| Formula | Space group | Functional | Remark | 300 K lattice-scattering resistivity in the basal plane [μΩ·cm] | Phonon resistivity ρph parallel to c at T = 300 K [μΩ·cm] | Total EPC strength λ | Electron MFP at 300 K [nm] | experimental value |
|---|---|---|---|---|---|---|---|---|
| Sc2S | P6_3mc | GGA-PBEsol | doubtful | 104.0 | 99.75 | 0.607 | 4.135 | - |
| Mg4GaSn | P4/mmm | r²SCAN | - | 15.27 | 17.76 | 0.314 | 12.53 | - |
| Sr2CaLaIr | P4/mmm | r²SCAN | - | 27.27 | 33.37 | 0.175 | 10.40 | - |
| YIn3 | I4/mmm | r²SCAN | - | 21.89 | 19.04 | 0.611 | 5.936 | YIn3 (Pm-3m): resistivity 8 μΩ cm (single crystal, 295 K, four-wire resistance) |